Simulation summary

V4InAlN2 (space group P-6m2); r2SCAN; shear modulus of elasticity 113 GPa; tensile modulus 275 GPa; Poisson ratio (ν) 0.21; volumetric mass density 6.22 g/cm³; bulk modulus 161 GPa; Ranganathan–Ostoja-Starzewski anisotropy index 0.05
Th-Zn compound Th₂Zn₁₇ (space group No. 166); r2SCAN; (ρλ)_max (worst transport axis) 24.1 ×10⁻¹⁶ Ω m²
Nb-Fe-Sn compound Nb₆FeSn₂ (space group No. 189); PBEsol; average DOS within approximately ±0.2 eV of the Fermi level 0.784 states/eV per atom
non-crystalline silicon-arsenic-selenium (7 at.% Si, 9 at.% As and 84 at.% Se); HSE06 (remark: a learned potential made the glass); computed band gap excluding tail states 2.328 eV
Cu₃Ga₂(SeO₃)₆ (space group No. 14), (001) face, outermost layer O (out of SeO), subsurface half a plane of O, Se (out of SeO) and 2 O; r2SCAN; surface energy γ 0.50 J m⁻²
CuInSO (space group C2/m); LDA+U (remark: doubtful: it includes the strain energy of another functional's geometry); mixing energy relative to CuInO₂ and CuInS₂ in the R3̄m structure 43.46 meV atom⁻¹
iron ruthenium telluride FeRuTe₄ (space group No. 10), at 600 kelvin; r2SCAN; κ_L ∥ a (within one 100 nm grain) 6.0 W m-1 K-1; intragranular κ_lat along the b axis (grain size 100 nm) 6.6 W m-1 K-1; grain-interior phonon thermal conductivity parallel to c at 100 nm grain size 5.4 W m-1 K-1
tetragonal Zn₂TiO₄; r2SCAN; shear modulus of elasticity 66 GPa; tensile modulus 175 GPa
magnesium cadmium telluride Mg₃CdTe₄ (space group No. 115), point defect Hᵢ; DD-RSH-CAM; transition level (+/-) above E_v 1.71 eV; transition level (+/-) below E_c 1.69 eV
Sc6PdAl5 (space group Cmmm); r2SCAN; avg. Bader charge (Sc) 1.37 e; avg. Bader charge (Pd) -1.84 e; avg. Bader charge (Al) -1.27 e
TiV₃S₂Se₄Te₂ (space group No. 156); r²SCAN+D3(BJ); net magnetization 0.35 μB/atom
C₆H₆AgNO₄ (space group No. 14); r²SCAN+rVV10; convex hull distance ΔE_hull 301 meV atom⁻¹; cohesive energy E_c 4.81 eV per atom; volumetric mass density 2.58 g/cm³
CO2 (space group R-3m), at 6 GPa; HSE06+D3 (remark: without LO-TO splitting); highest optical phonon frequency at Γ 2415 cm-1 [lab value: CO2 (alpha-CO2 (cubic), Pa-3): highest zone-centre phonon 2344 cm⁻¹ (film, 65 K, infrared transmission spectroscopy)]
ZrI3 (space group P63/mcm); PBEsol + spin-orbit coupling; electron-phonon coupling strength 0.45; share of the total EPC constant due to the three lowest-frequency phonon branches 16 %; T_c 0.26 K; anisotropic superconducting transition temperature 1.2 K; Tc (McMillan) 0.30 K; critical temperature T_c estimated with the Allen–Dynes equation 0.30 K
Sr-Rh-Pd-Ga compound SrRh₂PdGa₄ (space group No. 166); r2SCAN; Im ε_inter at ħω = 0.5 eV 46; Im ε_inter at ħω = 0.75 eV 33; Im ε_inter at ħω = 1 eV 38; Im ε_inter at ħω = 1.25 eV 24; Im ε_inter at ħω = 1.5 eV 21; Im ε_inter at ħω = 2 eV 13
α-Dy₂S₃; PBE0; E_form -2.33 eV per atom
Fe-Pd-In compound Fe₂Pd₉In (space group No. 123); r2SCAN; main component V_zz of the EFG tensor at Fe -0.08 ×10²¹ V/m²; asymmetry parameter of the electric field gradient at Fe 0.00; main component V_zz of the EFG tensor at In 0.73 ×10²¹ V/m²; asymmetry parameter of the electric field gradient at In 0.00; size of the In NMR quadrupolar coupling C_Q 13.6 MHz; highest-frequency In NQR line 2.26 MHz
Li₂AlB₅O₁₀ (space group No. 14); r²SCAN + spin-orbit coupling; energy separation of the spin-split valence bands 0.00 meV; coefficient α of the SOC-induced valence-band spin splitting 0.00 eV Å; conduction-band spin splitting 0.00 meV; linear spin-splitting coefficient of the conduction band 0.00 eV Å
Ti-Au-Sn compound Ti₂AuSn (space group No. 139); r2SCAN; computed electronic band gap E_g with SOC included 0.00 eV
zirconium tantalum molybdenum carbide Zr₂Ta₂MoC₅ (space group No. 44), (010) face, 6.8 Å thick layer; vdW-DF3-opt1; work function Φ 3.68 eV
Pt-Zn compound Pt₃Zn₂, slab cut parallel to the (0001) plane, ~11 Å thick ({111} of the parent cubic lattice), outermost Pt replaced by Rh; r2SCAN; average DOS within approximately ±0.2 eV of the Fermi level 0.839 states/eV per atom
W; r2SCAN; unscreened Drude plasma energy 7.52 eV; ħω of the lowest plasmon 16.21 eV; absorptance averaged over the solar spectrum in the opaque limit 39 %; VLT (10 nm film) 17 %; average interband contribution to Im(ε) in the 800–2500 nm range 20 [lab value: plasma energy 7 eV (infrared surface-wave interferometry)]
Er-Ni-Al compound ErNiAl₂ (space group No. 63); r2SCAN; size of the Al NMR quadrupolar coupling C_Q 7.56 MHz; highest-frequency Al NQR line 2.26 MHz
SrSnHgO2Br2 (space group Cm); PBEsol; min. optical phonon freq. at Γ (imag. as negative) 56.74 cm-1; average electronic part of the relative permittivity 5.278; directionally averaged long-wavelength refractive index 2.297
A15 Cr₃Ga; PBE0; E_form -0.08 eV per atom [lab value: formation enthalpy -47.2 kJ/mol (powder, 298 K, direct synthesis calorimetry)]
Ag2Mg2TeO6 (space group C2/m); r2SCAN; convex hull distance ΔE_hull 17 meV atom⁻¹; cohesive energy E_c 4.18 eV per atom; volumetric mass density 5.34 g/cm³; energy of formation including the spin-orbit interaction -1.581 eV per atom
HgCoV2O7 (space group C2); r²SCAN+U; magnitude of the Co spin magnetic moment with spin-orbit coupling 2.61 μ_B
SrCa₂PN (space group No. 123); HSE06 + spin-orbit coupling; carrier concentration n = p in the undoped material at 600 K 2.3e+14 cm^-3; carrier concentration n = p in the undoped material at 900 K 2.2e+16 cm^-3
chromium silver telluride CrAgTe₄ (space group No. 10); PET-OMat-S (machine-learned potential) (remark: not the ground state); E_form -0.11 eV per atom
nickel tin antimonide Ni₆SnSb (space group No. 25); r2SCAN; computed electronic band gap E_g with SOC included 0.00 eV
CaY2PuN4 (space group P2/m); r2SCAN; spontaneous magnetization 0.39 T
strontium palladium zirconium telluride SrPdZrTe₃ (space group No. 11); r²SCAN+rVV10; main component V_zz of the EFG tensor at Sr 2.51 ×10²¹ V/m²; asymmetry parameter of the electric field gradient at Sr 0.08; size of the Sr NMR quadrupolar coupling C_Q 18.5 MHz; highest-frequency Sr NQR line 3.08 MHz; main component V_zz of the EFG tensor at Pd 1.90 ×10²¹ V/m²; asymmetry parameter of the electric field gradient at Pd 0.18